{"compound": "(001) monoclinic calcium gallate surface", "system": "top layer 2 O, then O, O, Ga, Ga, CaGa and Ga", "method": "r²SCAN", "outward relaxation of surface O atoms relative to the slab center [angstrom]": -0.15}
{"compound": "Al2EuSi2O8", "space_group": "P-3", "method": "r²SCAN shifted to the HSE06 gap", "photon energy hν at the 1 per micron onset of direct absorption [eV]": 4.61, "calculated onset energy in excess of the band gap E_g [eV]": 1.64, "photon energy hν at the 10 per micron onset of direct absorption [eV]": 5.01, "direct absorption coefficient at 589 nm [per μm]": 0.00, "ideal solar conversion efficiency of a 0.5 micron thick PV cell without phonon-assisted absorption [%]": 0.1}
{"compound": "RuNiFeGe", "space_group": "F-43m", "system": "99Ru Mössbauer parameters", "method": "r²SCAN", "isomer shift (IS) at the Ru site relative to Ru metal [mm/s]": -0.34, "nuclear quadrupole coupling constant of ruthenium [mm/s]": 0.00}
{"compound": "CaTiB2O6", "space_group": "R-3", "system": "holes in the valence band", "method": "HSE06 + SOC", "thermopower at 900 K for a doping level of 1e+18 cm⁻³ [μV K⁻¹]": 831, "thermopower at 900 K for a doping level of 1e+19 cm⁻³ [μV K⁻¹]": 633, "thermopower at 900 K for a doping level of 1e+20 cm⁻³ [μV K⁻¹]": 435, "thermopower at 900 K for a doping level of 1e+21 cm⁻³ [μV K⁻¹]": 237}
{"compound": "Gd2CoSi2", "space_group": "C2/m", "method": "r²SCAN", "interband ε_2 at 3 eV": 13, "interband ε_2 at 5 eV": 9.3}
{"compound": "Sr3IrC4", "space_group": "C2/m", "method": "r²SCAN", "unscreened intraband plasma energy [eV]": 2.36, "smallest principal Drude plasma energy ħω_p [eV]": 1.60, "lowest plasmon excitation energy [eV]": 1.12, "transparency window width above the plasmon energy [eV]": 0.00, "α_s (opaque sample) [%]": 68}
{"compound": "indium bismuthide", "space_group": "P4/nmm", "experiment": "volume = 29.88 Å³/atom (diffraction)", "method": "SevenNet-l3i5 (machine-learned potential)", "volume per atom [Å³ per atom]": 31}
{"compound": "Sr2S2O7", "space_group": "Cm", "method": "r²SCAN", "wavenumber of the most intense infrared band [cm^-1]": 945, "absolute infrared intensity of the most intense band [km/mol]": 909, "sum of infrared (IR) band intensities [km/mol]": 5832, "highest polar LO phonon frequency [cm^-1]": 1182}
{"compound": "Ag2Ba3Si2", "space_group": "C2/m", "method": "r²SCAN", "plasma energy [eV]": 2.35, "rms Fermi velocity ⟨v_F²⟩^(1/2) [×10⁵ m/s]": 3.14, "figure of merit ρ_0λ [×10⁻¹⁶ Ω m²]": 30.3, "minimum plasma frequency [eV]": 1.20, "plasma frequency along the direction where it is highest [eV]": 2.81, "electrical resistivity times electron mean free path (ρ·λ) for transport along the best axis [×10⁻¹⁶ Ω m²]": 22.4}
{"compound": "In2ZnGeN4", "space_group": "I-42m", "system": "conduction electrons", "method": "r²SCAN + SOC", "remark": "The undoped crystal's own electrons and holes change the coefficient by 10 μV/K or more up to 10¹⁸ per cm³ at 900 K, and the second set's often at heavier doping and lower temperature too. Those values hang on the gap, and on giving electrons and holes the same relaxation time. r2SCAN usually makes a gap too narrow. HSE06 gives these bands a gap of 1.54 eV", "thermopower at 900 K for a doping level of 1e+18 cm⁻³ [μV K⁻¹]": -326, "thermopower at 900 K for a doping level of 1e+19 cm⁻³ [μV K⁻¹]": -173}
{"compound": "PbYCuSe3", "space_group": "Cmcm", "experiment": "PbYCuSe3 (orthorhombic): density = 6.9279 g/cm³ (calculated from lattice parameters, X-ray)", "method": "r²SCAN", "energy above the ground-state hull [meV/atom]": 0.0, "cohesive energy [eV/atom]": 4.26, "theoretical density [g/cm^3]": 6.80, "ΔE_f with SOC [eV/atom]": -1.145}
{"compound": "film of CuAl2(211) [I4/mcm] on CoPt(001) [P4/mmm]", "method": "r²SCAN+rVV10", "work of separation [J m⁻²]": 4.13, "shortest film–substrate distance [angstrom]": 2.43, "contact potential difference [eV]": -0.97}
{"compound": "ordered Si2.5Sn1.5C", "space_group": "Cm", "method": "r²SCAN", "volume per atom [Å³ per atom]": 19}
{"compound": "CaInNbO5", "space_group": "C2/c", "system": "electrons", "method": "r²SCAN + SOC", "thermopower at 900 K for a doping level of 1e+18 cm⁻³ [μV K⁻¹]": -641, "thermopower at 900 K for a doping level of 1e+19 cm⁻³ [μV K⁻¹]": -444, "thermopower at 900 K for a doping level of 1e+20 cm⁻³ [μV K⁻¹]": -260, "thermopower at 900 K for a doping level of 1e+21 cm⁻³ [μV K⁻¹]": -141}
{"compound": "orthorhombic CuTa2O6", "space_group": "Pmmm", "method": "r²SCAN+U", "electric field gradient (EFG) V_zz at tantalum nuclei [×10²¹ V/m²]": 14.5, "electric field gradient asymmetry η at the tantalum nucleus": 0.25, "unsigned quadrupole coupling constant (QCC) of Ta [MHz]": 1111, "highest Ta NQR frequency [MHz]": 236}
{"compound": "lanthanum scandate", "space_group": "P6_3/mmc", "method": "r²SCAN", "⟨V_Bader⟩(La) [Å³]": 17.9, "⟨V_Bader⟩(Sc) [Å³]": 9.8, "⟨V_Bader⟩(O) [Å³]": 15.9}
{"compound": "Bi2RhCa", "space_group": "P4/nmm", "method": "r²SCAN", "calculated band gap E_g [eV]": 0.0}
{"compound": "Ag4Cd3Al", "space_group": "P4/mmm", "method": "r²SCAN", "net magnetization [Bohr magnetons per atom]": 0.0}
{"compound": "AlMg2Si", "space_group": "P2_1/m", "method": "r²SCAN", "N_3p(E_F) of Al in states/(eV·Al atom)": 0.32, "N_3p(E_F) of Si in states/(eV·Si atom)": 0.21}
{"compound": "Sn5PbSe6", "space_group": "C2/m", "system": "[001], [010] shear strain component = +3.6%", "method": "r²SCAN", "remark": "doubtful: differences from other cells or methods may come from unequal k-meshes, smearings or other settings", "minimum optical phonon frequency ω_min at the Γ point (imaginary modes negative) [cm^-1]": -57.57}
{"compound": "CaMgMnO4F", "space_group": "C2/c", "method": "r²SCAN+U", "⟨V_Bader⟩(Ca) [Å³]": 12.0, "⟨V_Bader⟩(Mg) [Å³]": 4.5, "⟨V_Bader⟩(Mn) [Å³]": 7.5, "⟨V_Bader⟩(O) [Å³]": 15.0, "⟨V_Bader⟩(F) [Å³]": 12.9}
{"compound": "In2BaTe4", "space_group": "I422", "method": "r²SCAN+rVV10", "m_e* in the ab plane [m_e]": 0.27, "electron effective mass along the c axis [m_e]": 0.24}
{"compound": "NaErCl4", "space_group": "P2/c", "system": "(010) surface, ending in 2 Cl over Na", "method": "r²SCAN+rVV10", "remark": "4f levels left out", "isotropic part of the surface stress tensor (positive for tension) [N/m]": 0.3}
{"compound": "RbAgFeF6", "space_group": "Pnma", "method": "r²SCAN+U", "volume per atom [Å³ per atom]": 15}